Within r2SCAN+U, Fe₃Cr₂Ti(PO₄)₆ in P1 is found to have a mean Bader basin volume V_Bader of Fe of 7.6 Å³, a mean Bader basin volume V_Bader of Cr of 10.2 Å³, a mean Bader basin volume V_Bader of Ti of 6.7 Å³, a mean Bader basin volume V_Bader of P of 2.8 Å³ and a mean Bader basin volume V_Bader of O of 15.0 Å³.

the Ni-Pt compound Ni₅Pt₆ in P2/m was studied in DFT-r2SCAN, where its formation enthalpy equals -0.05 eV atom⁻¹.

V2Pd8Au in C2/m was studied in DFT-r2SCAN, where its K_0 equals 176 GPa.

Within DFT-r2SCAN, the Zr-Nb-Bi compound Zr₂NbBi in P4/mmm is found to have a position of the reflectivity dip of 410 nm and a reflectance at the dip of 50 %.

the Mn-Ni-Pd-Cu compound MnNi₂Pd₂Cu₃ in P4mm (periodic 1/1 multilayer) was studied in PET-OMat-S (machine-learned potential), where its Debye temperature from elastic constants equals 337.3 K.

rhombohedral Al₂O₃(0001) on top of rhombohedral GeSb₂Te₄(0001) was studied in r2SCAN+rVV10, where its work of separation (WoS) equals 0.384 J/m^2, its shortest interatomic distance across the interface equals 2.90 Å and its interface dipole equals 0.692 eV.

Within DFT-r2SCAN, Sr₂SiS₄ in P2₁/m is found to have a ρ_calc of 3.19 g cm⁻³, an energy above the convex hull of competing phases of -61 meV per atom and an E_coh of 4.69 eV atom⁻¹. In experiments on it, the density is 3.18 g/cm³ (monoclinic, direct density measurement).

O on N's site in Ca4GeN4 in P21/c (site 4e at 0.09 0.75 0.51, in the growth that favours it most) was studied in r2SCAN with HSE06 band edges, where its defect formation energy at mid-gap equals 0.48 eV.

Within r2SCAN+rVV10, Cs2CoNbS4 in P-1 is found to have an energy separation between the spin-up and spin-down valence band maxima of 0.76 eV and an E_CBM(opposite spin) − E_CBM of 0.45 eV.

Within DFT-r2SCAN, the (111) Ba₂SnS₃F₂ surface in Pnma (top layer a half-occupied layer of S, then a half-occupied layer of S, a half-occupied layer of Sn, a half-occupied layer of S and Sn) is found to have an occupied surface-state energy relative to the VBM of 0.37 eV, an unoccupied surface-state depth (E_c − E_ss) of 0.12 eV and a mean in-plane tensile surface stress of 0.4 N/m.

A hydrogen interstitial defect (Hᵢ) in Rb₂Cd(SeO₃)₂ in R3̄m (growth conditions most conducive to defect formation) was studied in r2SCAN with HSE06 band edges (remark: further charges may be stable), where its defect formation energy of the +1 charge state for E_F at the valence band edge equals -1.35 eV, its defect formation energy of the 0 charge state for E_F at the valence band edge equals 2.09 eV and its defect formation energy of the -1 charge state for E_F at the valence band edge equals 5.41 eV.

Bi₆GeTe₁₀ in R3̄m was studied in r2SCAN+rVV10, where its energy above hull (E_hull) equals 7 meV per atom, its E_coh equals 2.85 eV atom⁻¹, its ρ_calc equals 7.49 g cm⁻³ and its spin-orbit-corrected formation energy per atom equals -0.170 eV atom⁻¹. Measurements on Bi6GeTe10 (R-3m) find a density of 7.769 g/cm³ (trigonal, calculated from lattice parameters) and a formation enthalpy of -312.8 kJ/mol (powder, 298 K, EMF of concentration cells).